Computed values

Al3B2As5 (space group Imm2) by PBE0 => calculated minimum direct band gap 2.160 eV, polycrystalline shear modulus in the Voigt-Reuss-Hill approximation 63.57 GPa, Young's modulus E in the Hill approximation 155.9 GPa, νH 0.226, empirical Vickers hardness estimate 9.599 GPa, longitudinal acoustic velocity (polycrystalline average) 6.538 km/s
beta-indium(II) selenide (space group P63/mmc), +2% uniaxial strain along [1-100] by rVV10 => strain energy per atom 1.846 meV/atom, axial stress under uniaxial loading (tensile positive) 0.957 GPa
langasite-type Ba3Zn3(TeO6)(PO4)2, electron carriers by HSE06 with spin–orbit coupling => Seebeck coefficient (1e+18 cm⁻³ doping, 300 K) -405 μV/K, Seebeck coefficient (1e+19 cm⁻³ doping, 300 K) -215 μV/K, Seebeck coefficient (1e+20 cm⁻³ doping, 300 K) -70 μV/K
ordered RuBr2.5Cl0.5 (space group Amm2) by r2SCAN+rVV10 => nearest-neighbour Ru–Cl distance 2.35 Å, nearest-neighbour Ru–Br distance 2.47 Å
K3ZnH5 (space group I4/mcm), electron carriers by r2SCAN with spin–orbit coupling => Seebeck coefficient (1e+18 cm⁻³ doping, 300 K) -572 μV/K, Seebeck coefficient (1e+19 cm⁻³ doping, 300 K) -374 μV/K, Seebeck coefficient (1e+20 cm⁻³ doping, 300 K) -185 μV/K, Seebeck coefficient (1e+21 cm⁻³ doping, 300 K) -51 μV/K
C5H11ClN4O (space group P21) by r2SCAN+rVV10 => formation enthalpy -0.20 eV atom⁻¹
CsTlY2Se4 (space group P-6m2) by r2SCAN => Eg (r2SCAN, no SOC) 1.87 eV
C34H24F6MnN4O8 (space group P-1) by r2SCAN+rVV10 => calculated band gap 1.06 eV
ordered Ba0.75Ca0.25HN (space group I4mm) by PBEsol+D3 => me* 0.30 m₀
Bi2NiO6 (space group P-31m) by r2SCAN+U => average volume per atom 12.6 Å3/atom
MoPtNi2 (space group I4/mmm), neutral platinum vacancy (V_Pt), 32-atom cell, from the pure elements by vdW-DF-cx (remark: doubtful: it includes the strain energy of another functional's geometry) => E_f 2.74 eV
K4Ac3PuTe8 (space group R-3m) by r2SCAN+rVV10 => average volume per atom 39.8 Å3/atom
Mo2IrAg2Pt3 (space group Pmm2), -3% uniaxial strain along [001] by LDA => electronic density of states near the Fermi level (within about 0.2 eV) 0.910 states/eV per atom
C18H10Cl2CuN4 (space group P-1) by r2SCAN+rVV10 => nearest-neighbour C–H distance 1.08 Å, nearest-neighbour C–N distance 1.32 Å, shortest C–C distance 1.37 Å, nearest-neighbour Cu–N distance 2.01 Å, nearest-neighbour Cu–Cl distance 2.24 Å
ScFeRuSi2 (space group I-4m2) by r2SCAN => total magnetic moment per atom 0.00 μB per atom
In4Ga5Sn2 (space group P2/m) by r2SCAN => real part of the dielectric function at 633 nm -39, imaginary part of the relative permittivity at 633 nm 22
LaTiPt2Zn (space group I-4m2), +2.25% biaxial strain in the (100) plane, other dimensions held by PBEsol (remark: without LO-TO splitting) => ω_max(Γ) 210 cm-1
Fm-3m Pd(110) on C2/m MgV2O6(001) by r2SCAN+rVV10 => shortest nearest-neighbour distance across the interface 2.04 Å, interface dipole -0.209 eV
CsMnTiBr6 (space group C2) by HSE06 => calculated band gap 2.61 eV
LiTlZn2O4 (space group I-42m) by r2SCAN => C11 114 GPa, C12 94.4 GPa, C13 90.4 GPa, C33 131 GPa, C44 46.6 GPa, C66 52.0 GPa
TiVGeN (space group P-3m1) by r2SCAN => free-carrier plasma energy without interband screening 4.04 eV, minimum principal-axis bare plasma energy ħω_p,min 3.01 eV, first (lowest) plasmon energy 16.69 eV, −Re(ε)/Im(ε) at a wavelength of 633 nm 0.07, total solar absorptance of an opaque surface 40 %, visible light transmittance of a 10 nm film 24 %
Pbam Ru5Si3 (110)/Pnma SrH2 (100) stack by r2SCAN+rVV10 (remark: this method failed a lab check: work of separation) => W_sep 2.27 J m-2
Ni9GaGe2 (space group P4/mmm) by r2SCAN (remark: metallic, and in good metals electrons carry most of the heat) => B/G 2.11, compressional wave velocity 6.08 km/s, shear-wave speed cs 3.28 km/s, mean sound velocity vm 3.66 km/s, Debye temperature TD 489 K, κ_min 1.4 W m⁻¹ K⁻¹
Y3Ni7Ge4 (space group C2/m) by r2SCAN => ρλ product along the least favorable axis 28.6 ×10⁻¹⁶ Ω m²
Pd3PtS4 (space group P42/m) by r2SCAN shifted to the HSE06 gap => zero-frequency electronic refractive index 3.87, high-frequency dielectric constant ε∞ 15.0, RI at 589 nm 4.63, static electronic birefringence 0.324, birefringence at 589 nm 0.116, direct absorption edge (α = 1 μm⁻¹) 1.28 eV
Rh2ZrIn (space group Fm-3m) by r2SCAN => ωp 4.38 eV, r.m.s. Fermi speed 4.21 ×10⁵ m/s, ρ0λ product 11.6 ×10⁻¹⁶ Ω m², transport spin polarization Pt 23 %
LaCuS2 (space group P21/c) by r2SCAN => distance to the convex hull 12 meV/atom, cohesive energy Ec 5.13 eV atom⁻¹, ρ_calc 5.33 g/cm^3; vs lab value: density = 5.3 g/cm³ (monoclinic, single crystal, X-ray density)
CaRuRhAs2 (space group I-4m2) by r2SCAN (remark: metallic, and in good metals electrons carry most of the heat) => electronic thermal conductivity at 300 K from the Wiedemann–Franz law (PBEsol) 21 W m⁻¹ K⁻¹, B/G 2.43, compressional wave velocity 4.15 km/s, shear-wave speed cs 2.14 km/s, mean sound velocity vm 2.40 km/s, Debye temperature TD 270 K, κ_min 0.67 W m⁻¹ K⁻¹
Nb3SCl7 (space group P3m1) by r2SCAN+rVV10 => distance to the convex hull 0.0 meV/atom, cohesive energy Ec 4.62 eV atom⁻¹, ρ_calc 3.82 g/cm^3
ordered GaSe0.75S0.25 (space group P63mc) by HSE06+D3(BJ) (remark: without LO-TO splitting) => ω_max(Γ) 344 cm-1; vs lab value: GaSe0.75S0.25 (alloy, P-6m2): highest zone-centre phonon = 324.9 cm⁻¹ (300 K, Raman scattering)
Ba2Ca2Sb2O (space group I4/mmm) by r2SCAN+rVV10 shifted to the HSE06 gap => RI at 589 nm (polarization ⊥ c) 3.07, nc(589 nm) 3.16
Nb10Ge7 (space group P-31m) by r2SCAN => ħω_p,a 2.8 eV, c-axis plasma frequency 2.6 eV